Calculated properties

Calculations on the (11-20) surface plane of Na2LiCoH6 (sodium lithium cobalt hydride) in P-3m1 (film 7.5 angstroms in thickness) with DFT (LDA) (remark: doubtful: it includes the strain energy of another functional's geometry) yield a surface formation energy of 0.52 J/m^2.

Calculations on electrons in BiMgO3 (bismuth magnesium oxide) in R3 with HSE06 + spin-orbit coupling yield a thermoelectric power at 600 K and a carrier density of 1e+18 cm⁻³ of -600 μV K⁻¹, a thermoelectric power at 600 K and a carrier density of 1e+19 cm⁻³ of -402 μV K⁻¹, a thermoelectric power at 600 K and a carrier density of 1e+20 cm⁻³ of -213 μV K⁻¹ and a thermoelectric power at 600 K and a carrier density of 1e+21 cm⁻³ of -73 μV K⁻¹.

With DFT-r2SCAN, we obtain for Co2UN2 (cobalt uranium nitride) in P-3m1 (remark: the magnetic order is undecided) a maximum magnetic moment on an individual atom of 1.79 μB, a saturation magnetization of 0.41 T, a magnitude of the spin polarisation of the Fermi-level density of states of 100 % and an E(lowest non-FM order) − E(FM) of -7 meV per magnetic atom.

With DFT-r2SCAN, we obtain for CuInSeS in R3m (remark: may be too low, without LO-TO splitting) a largest phonon frequency in the Brillouin zone of 285 cm-1.

With PET-OMAD-S (machine-learned potential), we obtain for ordered Sc0.5Ga0.5N in Cm (remark: without LO-TO splitting) a top zone-centre optical mode of 685 cm-1.

Calculations on Cr4OF11 in P1 with r2SCAN+U yield an upper-bound estimate of the polarization reversal barrier Eb of 58.2 meV/atom.

With HISS, we obtain for D03 Fe3Ga in Fm-3m (remark: doubtful: the result may have an error that comes from the set-up or the analysis) a softest optical mode frequency at q = 0 (negative if unstable) of -357.2 cm-1.

Calculations on intermetallic HfAuAl in F-43m (300 K) with DFT-r2SCAN yield a phononic part of the thermal conductivity of 30 W m-1 K-1, a phonon thermal conductivity of the isotopically pure crystal of 30 W m-1 K-1, a phonon thermal conductivity κph in grains of size 100 nm of 11 W m-1 K-1, a lattice thermal diffusivity αL of 16 mm²/s, an isochoric heat capacity Cv of 1.91 MJ/(m³ K) and a heat-capacity-weighted anharmonic linewidth (% of frequency) of 0.21.

With r2SCAN + spin-orbit coupling, we obtain for antiperovskite Rb3AuO in Pm-3m (remark: The undoped crystal's own electrons and holes change the coefficient by 10 μV/K or more up to 10¹⁹ per cm³ at 300 K, up to 10²⁰ at 600 K and up to 10²¹ at 900 K, and the second set's often at heavier doping and lower temperature too. Those values, of which some even have their sign reversed, hang on the gap, and on giving electrons and holes the same relaxation time. r2SCAN usually makes a gap too narrow. HSE06 gives these bands a gap of 0.94 eV) an intrinsic Seebeck coefficient at 300 K of -184 μV K⁻¹, an intrinsic Seebeck coefficient at 600 K of -96 μV K⁻¹ and an intrinsic Seebeck coefficient at 900 K of -74 μV K⁻¹.

With r2SCAN+D3(BJ), we obtain for C6H9NO4S in P21/c (at 2 GPa) a V/N of 8.7 Å^3/atom. When C6H9NO4S (P21/c) at ambient pressure is measured, the volume is 9.81 Å³/atom (223 K, diffraction).

Calculations on FrAuPuSe3 in Cmcm with r2SCAN+rVV10 shifted to the HSE06 gap yield a refractive index along the a axis at 589 nm of 2.27, a refractive index nb at 589 nm of 2.66 and a n (E ∥ c, λ = 589 nm) of 1.39.

Calculations on SbOF3 in P-1 with r2SCAN+rVV10 yield a ΔE_hull of 33 meV/atom, a cohesive energy per atom of 3.81 eV/atom, a density of 4.23 g/cc and a DFT+SOC formation energy of -2.138 eV/atom.

Calculations on amorphous tantalum bismuth tellurium oxide (Ta/(Ta+Bi+Te) = 0.36, Bi/(Ta+Bi+Te) = 0.14) with r2SCAN+rVV10 (remark: a learned potential made the glass) yield a density of 6.79 g/cc.

With WC, we obtain for NbRh2Zn in Fm-3m a calculated bandgap of 0.00 eV.

Calculations on orthorhombic Gd3NbO7(010) grown on pyrochlore Gd2Ti2O7(100) with r2SCAN+rVV10 yield a work of separation (WoS) of 2.47 J/m^2, a d_min (film–substrate) of 1.87 angstrom and an interfacial dipole shift of 0.34 eV.

With r2SCAN + spin-orbit coupling, we obtain for holes in RbMgBO3 in P213 (remark: The holes are so heavy that they may hop rather than move in bands, which the calculation assumes) a thermoelectric power at 900 K and a carrier density of 1e+18 cm⁻³ of 829 μV K⁻¹, a thermoelectric power at 900 K and a carrier density of 1e+19 cm⁻³ of 631 μV K⁻¹, a thermoelectric power at 900 K and a carrier density of 1e+20 cm⁻³ of 432 μV K⁻¹ and a thermoelectric power at 900 K and a carrier density of 1e+21 cm⁻³ of 230 μV K⁻¹.

Calculations on Rb_Cs in Cs2Sb2Al2O7 in P-3m1 (1 in every 6 substituted) with revM11 yield a calculated maximum bandgap in the neighbourhood of the Fermi energy of 9.794 eV and a calculated E_gap (HOMO-LUMO) of 9.794 eV.

Calculations on Bi5Sb3 in Cm with r2SCAN+rVV10 yield an electron occupation of the 5p subshell per antimony atom of 3.3 and a DOS-weighted average of E − EF over occupied Sb 5p states of -2.71 eV.

With DFT-r2SCAN, we obtain for LaY2MgN (lanthanum yttrium magnesium nitride) in P4/mmm a CIELAB lightness L* of 79, a CIELAB a* (+ red, − green) of -8, a CIELAB b* of 9 and a CIELAB chroma of 12.

With r2SCAN+rVV10, we obtain for Ca2ZnSb2 (calcium zinc antimonide) in Ibam (600 K) a force from third-order IFCs as % of that from second-order IFCs at classical thermal displacements of 30, a percent 4-phonon contribution to τ⁻¹ of heat-carrying phonons of 13 and a percentage of κ_lat carried by phonon coherences of 16.

Calculations on TaBr2Cl2 in Immm with r2SCAN+rVV10 yield a calculated min. direct gap of 1.44 eV and a calculated band gap with SOC of 1.39 eV.

With DFT-r2SCAN, we obtain for Mn2Pd8S in Immm a S quadrupolar coupling magnitude of 3.40 MHz and a highest S NQR frequency of 1.70 MHz.

Calculations on Y5Au2Si2 (yttrium gold silicide) in Cmce with DFT-r2SCAN yield a ρλ figure of merit along the worst transport axis of 62.8 ×10⁻¹⁶ Ω m².

Calculations on CaIrZnGa in Amm2 with DFT-r2SCAN yield a mean net atomic charge of Ca from Bader analysis of 1.39 e, a mean net atomic charge of Ir from Bader analysis of -1.54 e, a mean net atomic charge of Zn from Bader analysis of 0.03 e and a mean net atomic charge of Ga from Bader analysis of 0.11 e.

With DFT-PBEsol, we obtain for a (100) film of HfAgZn (about 8 Å thick (on the ordered crystal's own axes), with Pd for the outermost Ag) a work function of 4.13 eV.

With DFT-PBEsol, we obtain for SnGe6C in P3m1 (remark: without LO-TO splitting) a top zone-centre optical mode of 585 cm-1.

With DFT (LDA), we obtain for SnS (tin sulfide) in Cmc21 (-4.5% biaxial strain parallel to (001), zero out-of-plane strain) a calculated bandgap of 0.51 eV. In experiments on unstrained SnS (α, herzenbergite), the band gap is 1.1 eV (bulk).

With r2SCAN + spin-orbit coupling, we obtain for holes in KSr4(BO3)3 in Ama2 (remark: The holes are so heavy that they may hop rather than move in bands, which the calculation assumes) a max. power factor/τ (T = 300 K) of 4.2 ×10¹⁰ W/(m K² s), a max. power factor/τ (T = 600 K) of 3.5 ×10¹⁰ W/(m K² s) and a max. power factor/τ (T = 900 K) of 3.1 ×10¹⁰ W/(m K² s).

Calculations on zinc-blende CdTe in F-43m with Boltzmann equation in r2SCAN+rVV10 yield a highest-to-lowest directional ratio of lattice thermal conductivity κl at 300 K obtained by solving the BTE with r2SCAN force constants of 1.00, a smallest principal value of the lattice thermal conductivity tensor at 300 K from the Boltzmann transport equation with r²SCAN of 5.39 W m-1 K-1, a mean phonon Γ/ω (r2SCAN+vdW, 300 K) of 2.7 % and a lattice thermal conductivity (κxx + κyy + κzz)/3 at 300 K (r2SCAN, BTE) of 5.39 W m-1 K-1. Experimentally, CdTe (F-43m) has a thermal conductivity of 0.06 W/(cm K) (zincblende).

With DFT-r2SCAN, we obtain for ordered Mg0.875Zn0.125O in P4/mmm a r2SCAN high-frequency relative permittivity of 3.20.

With r2SCAN+rVV10, we obtain for EuHgSnS4 (europium mercury tin sulfide) in Ama2 an electron occupation of the 5d subshell per europium atom of 1.3, an electron occupation of the 4f subshell per europium atom of 6.9, a centre of gravity of the occupied Eu 4f states with respect to the top of the valence band of -0.06 eV, an electron occupation of the 5d subshell per mercury atom of 9.9, a centre of gravity of the occupied Hg 5d states with respect to the top of the valence band of -7.88 eV and an electron occupation of the 5s subshell per tin atom of 1.2.

Calculations on PbReF6 (lead rhenium fluoride) in R-3 with DFT-HSE06 yield a calculated bandgap of 3.78 eV.